[r2SCAN meta-GGA] BaIr2Zn (space group R3m, #160) (remark: metallic, and in good metals electrons carry most of the heat): ratio of bulk modulus to shear modulus = 2.70, compressional wave velocity = 3.64 km s⁻¹, shear-wave speed c_s = 1.81 km s⁻¹, mean sound speed = 2.03 km s⁻¹, Θ_D = 211 K, lower limit of lattice thermal conductivity = 0.49 W/mK
[r²SCAN+rVV10] Ag5AsSe4 (space group P1, #1): ratio of bulk modulus to shear modulus = 3.26, compressional wave velocity = 2.62 km s⁻¹, shear-wave speed c_s = 1.22 km s⁻¹, mean sound speed = 1.38 km s⁻¹, Θ_D = 146 K, lower limit of lattice thermal conductivity = 0.36 W/mK
[r²SCAN+rVV10] PtI2Cl2 (space group Cmmm, #65): ratio of bulk modulus to shear modulus = 1.87, compressional wave velocity = 2.74 km s⁻¹, shear-wave speed c_s = 1.53 km s⁻¹, mean sound speed = 1.70 km s⁻¹, Θ_D = 167 K, lower limit of lattice thermal conductivity = 0.35 W/mK
[r2SCAN meta-GGA] La3Co2Sn4 (space group C2/m, #12) (remark: metallic, and in good metals electrons carry most of the heat): ratio of bulk modulus to shear modulus = 1.80, compressional wave velocity = 4.01 km s⁻¹, shear-wave speed c_s = 2.27 km s⁻¹, mean sound speed = 2.52 km s⁻¹, Θ_D = 254 K, lower limit of lattice thermal conductivity = 0.54 W/mK
[r2SCAN meta-GGA] ZnSc5S8 (space group F-43m) (remark: metallic, and in good metals electrons carry most of the heat): ratio of bulk modulus to shear modulus = 2.99, compressional wave velocity = 6.19 km s⁻¹, shear-wave speed c_s = 2.98 km s⁻¹, mean sound speed = 3.35 km s⁻¹, Θ_D = 360 K, lower limit of lattice thermal conductivity = 0.88 W/mK
[r2SCAN meta-GGA] SrPt4Si12 (space group Im-3, #204) (remark: metallic, and in good metals electrons carry most of the heat): ratio of bulk modulus to shear modulus = 15.3, compressional wave velocity = 4.65 km s⁻¹, shear-wave speed c_s = 1.14 km s⁻¹, mean sound speed = 1.30 km s⁻¹, Θ_D = 150 K, lower limit of lattice thermal conductivity = 0.57 W/mK
[r2SCAN meta-GGA] Ba4Nb2WO12 (space group R3m, #160): ratio of bulk modulus to shear modulus = 1.90, compressional wave velocity = 5.43 km s⁻¹, shear-wave speed c_s = 3.02 km s⁻¹, mean sound speed = 3.36 km s⁻¹, Θ_D = 412 K, lower limit of lattice thermal conductivity = 1.1 W/mK
[r2SCAN meta-GGA] Cs2ZnO2 (space group P2_1/c, #14): ratio of bulk modulus to shear modulus = 3.23, compressional wave velocity = 2.92 km s⁻¹, shear-wave speed c_s = 1.37 km s⁻¹, mean sound speed = 1.54 km s⁻¹, Θ_D = 159 K, lower limit of lattice thermal conductivity = 0.38 W/mK
[r²SCAN+rVV10] C13H12N4O (space group P2_1, #4): ratio of bulk modulus to shear modulus = 3.14, compressional wave velocity = 3.45 km s⁻¹, shear-wave speed c_s = 1.63 km s⁻¹, mean sound speed = 1.84 km s⁻¹, Θ_D = 260 K, lower limit of lattice thermal conductivity = 0.85 W/mK
[r2SCAN meta-GGA] ordered W0.5Mo0.5Co3 (space group P-6m2, #187) (remark: metallic, and in good metals electrons carry most of the heat): ratio of bulk modulus to shear modulus = 1.90, compressional wave velocity = 6.02 km s⁻¹, shear-wave speed c_s = 3.34 km s⁻¹, mean sound speed = 3.72 km s⁻¹, Θ_D = 491 K, lower limit of lattice thermal conductivity = 1.4 W/mK
[r2SCAN meta-GGA] Hf2TiNi2Pd2As4 (space group Pm, #6) (remark: metallic, and in good metals electrons carry most of the heat): ratio of bulk modulus to shear modulus = 2.34, compressional wave velocity = 4.87 km s⁻¹, shear-wave speed c_s = 2.54 km s⁻¹, mean sound speed = 2.84 km s⁻¹, Θ_D = 333 K, lower limit of lattice thermal conductivity = 0.85 W/mK
[r²SCAN+rVV10] indium(III) telluride (space group C2/m, #12): ratio of bulk modulus to shear modulus = 3.75, compressional wave velocity = 2.16 km s⁻¹, shear-wave speed c_s = 0.96 km s⁻¹, mean sound speed = 1.08 km s⁻¹, Θ_D = 98 K, lower limit of lattice thermal conductivity = 0.21 W/mK [measured: In2Te3 (F-43m): longitudinal speed of sound 2.56 km/s, Debye temperature 159 K (from elastic constants, from sound velocity)]